SrPdGeN (space group P4/nmm)
functional: r²SCAN
remark: metallic, and in good metals electrons carry most of the heat
electronic thermal conductivity from the Wiedemann–Franz law at 300 K: 21 W/(m K)
bulk/shear modulus ratio: 2.20
longitudinal speed of sound: 4.99 km/s
S-wave velocity VS: 2.65 km/s
average sound speed v_avg: 2.96 km/s
θ_Debye: 337 K
minimum lattice thermal conductivity: 0.84 W/(m K)

Cu1 Pt7 (space group Fm-3m), temp. 300 K
functional: r²SCAN
remark: metallic, and in good metals electrons carry most of the heat; the lattice part leaves out scattering by electrons, so may be too high
electronic thermal conductivity from the Wiedemann–Franz law at 300 K: 76 W/(m K)
phononic part of the thermal conductivity: 4.7 W/(m K)
κL (isotopically pure): 4.7 W/(m K)
lattice thermal conductivity at a grain size of 100 nm: 3.7 W/(m K)
lattice heat diffusivity: 1.7 mm²/s
constant-volume volumetric heat capacity ρc_v: 2.70 MJ/(m³ K)
anharmonic linewidth/frequency (heat-capacity-weighted, %): 1.8

Mg2 Sn1 Y3 (space group P-3m1)
functional: r²SCAN
remark: metallic, and in good metals electrons carry most of the heat
electronic thermal conductivity from the Wiedemann–Franz law at 300 K: 16 W/(m K)
bulk/shear modulus ratio: 1.76
longitudinal speed of sound: 4.55 km/s
S-wave velocity VS: 2.59 km/s
average sound speed v_avg: 2.88 km/s
θ_Debye: 286 K
minimum lattice thermal conductivity: 0.61 W/(m K)

Al1 N1 Ti2 (space group P63/mmc)
functional: r²SCAN
remark: metallic, and in good metals electrons carry most of the heat
electronic thermal conductivity from the Wiedemann–Franz law at 300 K: 41 W/(m K)
bulk/shear modulus ratio: 1.29
longitudinal speed of sound: 8.86 km/s
S-wave velocity VS: 5.47 km/s
average sound speed v_avg: 6.04 km/s
θ_Debye: 763 K
minimum lattice thermal conductivity: 2.0 W/(m K)
measured: longitudinal speed of sound = 8700 m/s (211 MAX phase), transverse speed of sound = 5.1 km/s (polycrystal, ultrasonic pulse echo), Debye temperature = 761 K (211 MAX phase, calorimetric)

Ca2LaMg3 (space group P4/mmm)
functional: r²SCAN
remark: metallic, and in good metals electrons carry most of the heat
carrier thermal conductivity LσT at 300 K calculated with PBEsol: 11 W/(m K)
bulk/shear modulus ratio: 1.76
longitudinal speed of sound: 4.43 km/s
S-wave velocity VS: 2.52 km/s
average sound speed v_avg: 2.80 km/s
θ_Debye: 264 K
minimum lattice thermal conductivity: 0.53 W/(m K)

B11 TiAu (space group P4/nmm), at 300 K
functional: r²SCAN
remark: metallic, and in good metals electrons carry most of the heat; the lattice part leaves out scattering by electrons, so may be too high
electronic thermal conductivity from the Wiedemann–Franz law at 300 K: 46 W/(m K)
κL ∥ a (within one 100 nm grain): 7.4 W/(m K)
lattice thermal conductivity along the b axis within a single 100 nm grain: 7.4 W/(m K)
lattice thermal conductivity κL of an individual 100 nm crystallite along the c axis: 4.8 W/(m K)

BaNb7O9 (space group P4/mmm), at 300 K
functional: r²SCAN
remark: metallic, and in good metals electrons carry most of the heat; the lattice part leaves out scattering by electrons, so may be too high
electronic thermal conductivity from the Wiedemann–Franz law at 300 K: 20 W/(m K)
lattice thermal conductivity κL in the a direction: 17 W/(m K)
b-axis lattice thermal conductivity: 17 W/(m K)
lattice thermal conductivity along the c axis: 6.2 W/(m K)

CaAu2Si2 (space group I4/mmm)
functional: r²SCAN
remark: metallic, and in good metals electrons carry most of the heat
electronic thermal conductivity from the Wiedemann–Franz law at 300 K: 54 W/(m K)
bulk/shear modulus ratio: 2.56
longitudinal speed of sound: 4.29 km/s
S-wave velocity VS: 2.18 km/s
average sound speed v_avg: 2.44 km/s
θ_Debye: 273 K
minimum lattice thermal conductivity: 0.68 W/(m K)

Si2 Ta2 W1 (space group P4/mbm)
functional: r²SCAN
remark: metallic, and in good metals electrons carry most of the heat
electronic thermal conductivity from the Wiedemann–Franz law at 300 K: 18 W/(m K)
bulk/shear modulus ratio: 1.75
longitudinal speed of sound: 5.67 km/s
S-wave velocity VS: 3.23 km/s
average sound speed v_avg: 3.59 km/s
θ_Debye: 431 K
minimum lattice thermal conductivity: 1.1 W/(m K)

Zr4AlC2Sb (space group P-6m2)
functional: r²SCAN
remark: metallic, and in good metals electrons carry most of the heat
carrier thermal conductivity LσT at 300 K calculated with PBEsol: 26 W/(m K)
bulk/shear modulus ratio: 1.65
longitudinal speed of sound: 6.21 km/s
S-wave velocity VS: 3.60 km/s
average sound speed v_avg: 3.99 km/s
θ_Debye: 456 K
minimum lattice thermal conductivity: 1.1 W/(m K)

Ag1 Cu4 Y1 (space group F-43m)
functional: r²SCAN
remark: metallic, and in good metals electrons carry most of the heat
electronic thermal conductivity from the Wiedemann–Franz law at 300 K: 26 W/(m K)
bulk/shear modulus ratio: 2.84
longitudinal speed of sound: 4.55 km/s
S-wave velocity VS: 2.23 km/s
average sound speed v_avg: 2.50 km/s
θ_Debye: 303 K
minimum lattice thermal conductivity: 0.83 W/(m K)
measured: Debye temperature = 294 K (calorimetric, relaxation calorimetry)

Sc2GaAs (space group Cmcm)
functional: r²SCAN
remark: metallic, and in good metals electrons carry most of the heat
carrier thermal conductivity LσT at 300 K calculated with PBEsol: 19 W/(m K)
bulk/shear modulus ratio: 1.58
longitudinal speed of sound: 5.70 km/s
S-wave velocity VS: 3.34 km/s
average sound speed v_avg: 3.70 km/s
θ_Debye: 403 K
minimum lattice thermal conductivity: 0.92 W/(m K)

Ba1 Pt1 Sr1 Zn1 (space group R3m)
functional: r²SCAN+rVV10
remark: metallic, and in good metals electrons carry most of the heat
electronic thermal conductivity at 300 K from the Wiedemann–Franz law (r2SCAN): 20 W/(m K)
bulk/shear modulus ratio: 2.80
longitudinal speed of sound: 2.53 km/s
S-wave velocity VS: 1.25 km/s
average sound speed v_avg: 1.40 km/s
θ_Debye: 128 K
minimum lattice thermal conductivity: 0.26 W/(m K)

In1 Ni1 Th1 (space group P-62m)
functional: r²SCAN
remark: metallic, and in good metals electrons carry most of the heat
electronic thermal conductivity from the Wiedemann–Franz law at 300 K: 13 W/(m K)
bulk/shear modulus ratio: 2.57
longitudinal speed of sound: 3.86 km/s
S-wave velocity VS: 1.96 km/s
average sound speed v_avg: 2.19 km/s
θ_Debye: 235 K
minimum lattice thermal conductivity: 0.56 W/(m K)

Cu1 Ga3 Sc3 (space group C2/m)
functional: r²SCAN
remark: metallic, and in good metals electrons carry most of the heat
electronic thermal conductivity from the Wiedemann–Franz law at 300 K: 12 W/(m K)
bulk/shear modulus ratio: 1.64
longitudinal speed of sound: 5.61 km/s
S-wave velocity VS: 3.26 km/s
average sound speed v_avg: 3.61 km/s
θ_Debye: 407 K
minimum lattice thermal conductivity: 0.97 W/(m K)

Al1 Cu1 (space group Cm)
functional: r²SCAN
remark: metallic, and in good metals electrons carry most of the heat
electronic thermal conductivity from the Wiedemann–Franz law at 300 K: 87 W/(m K)
bulk/shear modulus ratio: 2.48
longitudinal speed of sound: 5.86 km/s
S-wave velocity VS: 3.00 km/s
average sound speed v_avg: 3.36 km/s
θ_Debye: 424 K
minimum lattice thermal conductivity: 1.2 W/(m K)

Ta3Sn (space group Pm-3n), at 300 K
functional: r²SCAN
remark: metallic, and in good metals electrons carry most of the heat; the lattice part leaves out scattering by electrons, so may be too high
electronic thermal conductivity from the Wiedemann–Franz law at 300 K: 4.9 W/(m K)
phononic part of the thermal conductivity: 7.0 W/(m K)
κL (isotopically pure): 7.1 W/(m K)
lattice thermal conductivity at a grain size of 100 nm: 5.5 W/(m K)
lattice heat diffusivity: 3.3 mm²/s
constant-volume volumetric heat capacity ρc_v: 2.16 MJ/(m³ K)
anharmonic linewidth/frequency (heat-capacity-weighted, %): 1.1

Pd1 Rh1 Sc2 (space group Fm-3m)
functional: r²SCAN
remark: metallic, and in good metals electrons carry most of the heat
electronic thermal conductivity from the Wiedemann–Franz law at 300 K: 99 W/(m K)
bulk/shear modulus ratio: 3.65
longitudinal speed of sound: 5.05 km/s
S-wave velocity VS: 2.26 km/s
average sound speed v_avg: 2.55 km/s
θ_Debye: 294 K
minimum lattice thermal conductivity: 0.80 W/(m K)

Ir1 Ti2 (space group I4/mmm)
functional: r²SCAN
remark: metallic, and in good metals electrons carry most of the heat
electronic thermal conductivity from the Wiedemann–Franz law at 300 K: 78 W/(m K)
bulk/shear modulus ratio: 1.81
longitudinal speed of sound: 5.68 km/s
S-wave velocity VS: 3.20 km/s
average sound speed v_avg: 3.56 km/s
θ_Debye: 427 K
minimum lattice thermal conductivity: 1.1 W/(m K)

L10 MnAl, temp. 300 K
functional: r²SCAN
remark: metallic, and in good metals electrons carry most of the heat; the lattice part leaves out scattering by electrons, so may be too high
carrier thermal conductivity LσT at 300 K calculated with PBEsol: 52 W/(m K)
lattice thermal conductivity κL in the a direction: 28 W/(m K)
b-axis lattice thermal conductivity: 28 W/(m K)
lattice thermal conductivity along the c axis: 26 W/(m K)

β-MoB (space group Cmcm), at 300 K
functional: r²SCAN
remark: metallic, and in good metals electrons carry most of the heat; the lattice part leaves out scattering by electrons, so may be too high
electronic thermal conductivity from the Wiedemann–Franz law at 300 K: 58 W/(m K)
lattice thermal conductivity κL in the a direction: 46 W/(m K)
b-axis lattice thermal conductivity: 38 W/(m K)
lattice thermal conductivity along the c axis: 42 W/(m K)

I3 Zr1 (space group P63/mcm)
functional: r²SCAN+rVV10
remark: metallic, and in good metals electrons carry most of the heat
electronic contribution to the thermal conductivity (WF law, PBEsol with SOC, 300 K): 3.5 W/(m K)
bulk/shear modulus ratio: 1.34
longitudinal speed of sound: 2.46 km/s
S-wave velocity VS: 1.50 km/s
average sound speed v_avg: 1.66 km/s
θ_Debye: 147 K
minimum lattice thermal conductivity: 0.27 W/(m K)

Sc1 Te1 (space group P63/mmc), temp. 300 K
functional: r²SCAN
remark: metallic, and in good metals electrons carry most of the heat; the lattice part leaves out scattering by electrons, so may be too high
electronic thermal conductivity from the Wiedemann–Franz law at 300 K: 9.0 W/(m K)
phononic part of the thermal conductivity: 4.9 W/(m K)
κL (isotopically pure): 4.9 W/(m K)
lattice thermal conductivity at a grain size of 100 nm: 3.3 W/(m K)
lattice heat diffusivity: 3.1 mm²/s
constant-volume volumetric heat capacity ρc_v: 1.56 MJ/(m³ K)
anharmonic linewidth/frequency (heat-capacity-weighted, %): 2.2

B2 Ni1 W2 (space group Immm)
functional: r²SCAN
remark: metallic, and in good metals electrons carry most of the heat
electronic thermal conductivity from the Wiedemann–Franz law at 300 K: 31 W/(m K)
bulk/shear modulus ratio: 1.66
longitudinal speed of sound: 6.57 km/s
S-wave velocity VS: 3.80 km/s
average sound speed v_avg: 4.21 km/s
θ_Debye: 578 K
minimum lattice thermal conductivity: 1.7 W/(m K)

Eu1 Si2 (space group I41/amd)
functional: r²SCAN
remark: metallic, and in good metals electrons carry most of the heat
carrier thermal conductivity LσT at 300 K calculated with PBEsol: 20 W/(m K)
bulk/shear modulus ratio: 1.34
longitudinal speed of sound: 4.88 km/s
S-wave velocity VS: 2.99 km/s
average sound speed v_avg: 3.30 km/s
θ_Debye: 357 K
minimum lattice thermal conductivity: 0.80 W/(m K)

ordered CaGe0.5Si0.5 (space group Amm2)
functional: r²SCAN
remark: metallic, and in good metals electrons carry most of the heat
electronic thermal conductivity from the Wiedemann–Franz law at 300 K: 19 W/(m K)
bulk/shear modulus ratio: 1.35
longitudinal speed of sound: 5.88 km/s
S-wave velocity VS: 3.59 km/s
average sound speed v_avg: 3.96 km/s
θ_Debye: 408 K
minimum lattice thermal conductivity: 0.87 W/(m K)

La2AuO2 (space group I4/mmm)
functional: r²SCAN
remark: metallic, and in good metals electrons carry most of the heat
electronic thermal conductivity from the Wiedemann–Franz law at 300 K: 27 W/(m K)
bulk/shear modulus ratio: 3.26
longitudinal speed of sound: 3.53 km/s
S-wave velocity VS: 1.65 km/s
average sound speed v_avg: 1.85 km/s
θ_Debye: 199 K
minimum lattice thermal conductivity: 0.49 W/(m K)

LaPd4In2 (space group I4/mmm)
functional: r²SCAN
remark: metallic, and in good metals electrons carry most of the heat
electronic thermal conductivity from the Wiedemann–Franz law at 300 K: 47 W/(m K)
bulk/shear modulus ratio: 3.59
longitudinal speed of sound: 4.05 km/s
S-wave velocity VS: 1.83 km/s
average sound speed v_avg: 2.06 km/s
θ_Debye: 229 K
minimum lattice thermal conductivity: 0.60 W/(m K)

Ga1 Pd1 Pt2 (space group Fmmm)
functional: r²SCAN
remark: metallic, and in good metals electrons carry most of the heat
electronic thermal conductivity from the Wiedemann–Franz law at 300 K: 33 W/(m K)
bulk/shear modulus ratio: 3.74
longitudinal speed of sound: 4.24 km/s
S-wave velocity VS: 1.88 km/s
average sound speed v_avg: 2.12 km/s
θ_Debye: 257 K
minimum lattice thermal conductivity: 0.74 W/(m K)

In3 Te4 (space group R-3m)
functional: r²SCAN+rVV10
remark: metallic, and in good metals electrons carry most of the heat
electronic contribution to the thermal conductivity (WF law, PBEsol with SOC, 300 K): 14 W/(m K)
bulk/shear modulus ratio: 2.03
longitudinal speed of sound: 2.93 km/s
S-wave velocity VS: 1.60 km/s
average sound speed v_avg: 1.78 km/s
θ_Debye: 169 K
minimum lattice thermal conductivity: 0.35 W/(m K)

CaRu2C2 (space group Fddd)
functional: r²SCAN
remark: metallic, and in good metals electrons carry most of the heat
electronic thermal conductivity from the Wiedemann–Franz law at 300 K: 24 W/(m K)
bulk/shear modulus ratio: 3.10
longitudinal speed of sound: 6.67 km/s
S-wave velocity VS: 3.17 km/s
average sound speed v_avg: 3.56 km/s
θ_Debye: 446 K
minimum lattice thermal conductivity: 1.3 W/(m K)

Ag1 Ca3 Ga2 (space group P4/mmm)
functional: r²SCAN
remark: metallic, and in good metals electrons carry most of the heat
carrier thermal conductivity LσT at 300 K calculated with PBEsol: 25 W/(m K)
bulk/shear modulus ratio: 1.59
longitudinal speed of sound: 4.30 km/s
S-wave velocity VS: 2.51 km/s
average sound speed v_avg: 2.78 km/s
θ_Debye: 285 K
minimum lattice thermal conductivity: 0.61 W/(m K)